Th has a first ionization energy of 6.31 eV.

Mn's first ionization energy is 7.43 eV.

Se has a first ionization energy of 9.75 eV.

The first ionization energy of Ta is 7.55 eV.

The element Sr has a first ionization energy of 5.69 eV.

Pm's first ionization energy is 5.58 eV.